Calculated properties

r2SCAN+rVV10 run on trigonal ZnGe(PO4)2 [No. 154] finished: shear modulus = 25 GPa, Young's modulus = 63 GPa
r2SCAN meta-GGA run on orthorhombic Ga2O3 [No. 71] finished: shear modulus = 94 GPa, Young's modulus = 241 GPa [experiment: Ga2O3 (C2/m): shear modulus = 79.9 GPa (single crystal, resonant ultrasound spectroscopy); Ga2O3 (β, C2/m): Young's modulus = 261 GPa (single crystal, thin suspended crystal, nanomechanical resonator)]
r2SCAN meta-GGA run on Mg14InAl [P4/mmm] finished: shear modulus = 23.6 GPa, Young's modulus = 59.7 GPa, Poisson ratio = 0.27, density = 2.27 g/cm³, hydrostatic bulk modulus = 42.5 GPa, universal anisotropy index = 0.28
r2SCAN meta-GGA run on orthorhombic AlVO4 [No. 30] finished: shear modulus = 96.8 GPa, Young's modulus = 252 GPa, Poisson ratio = 0.30, density = 4.27 g/cm³, hydrostatic bulk modulus = 213 GPa, universal anisotropy index = 1.2
r2SCAN meta-GGA run on orthorhombic DyCoC2 [No. 38] finished: shear modulus = 105 GPa, Young's modulus = 264 GPa, Poisson ratio = 0.26, density = 8.61 g/cm³, hydrostatic bulk modulus = 175 GPa, universal anisotropy index = 0.42
r2SCAN meta-GGA run on rhombohedral CaNi2Sb [No. 166] finished: shear modulus = 34.3 GPa, Young's modulus = 89.3 GPa, Poisson ratio = 0.30, density = 5.96 g/cm³, hydrostatic bulk modulus = 66.3 GPa, universal anisotropy index = 2.4
r2SCAN+rVV10 run on NaCl-type BaSe finished: shear modulus = 24 GPa, Young's modulus = 59 GPa
r2SCAN meta-GGA run on tetragonal ScHf5Si4 [No. 83] finished: shear modulus = 101 GPa, Young's modulus = 244 GPa, Poisson ratio = 0.21, density = 9.64 g/cm³, hydrostatic bulk modulus = 140 GPa, universal anisotropy index = 0.29
r2SCAN+rVV10 run on trigonal Sc2In2C [No. 164] finished: shear modulus = 53 GPa, Young's modulus = 133 GPa
r2SCAN meta-GGA run on orthorhombic LaGdO3 [No. 62] finished: shear modulus = 58.0 GPa, Young's modulus = 153 GPa, Poisson ratio = 0.32, density = 7.24 g/cm³, hydrostatic bulk modulus = 136 GPa, universal anisotropy index = 0.18
r2SCAN meta-GGA run on rhombohedral Sc4PtZn2Ga [No. 166] finished: shear modulus = 51.4 GPa, Young's modulus = 131 GPa, Poisson ratio = 0.28, density = 6.57 g/cm³, hydrostatic bulk modulus = 98.1 GPa, universal anisotropy index = 1.1
r2SCAN meta-GGA run on hexagonal ordered ZrSb0.5P0.5 [No. 194] finished: shear modulus = 72.7 GPa, Young's modulus = 182 GPa, Poisson ratio = 0.25, density = 6.53 g/cm³, hydrostatic bulk modulus = 120 GPa, universal anisotropy index = 0.69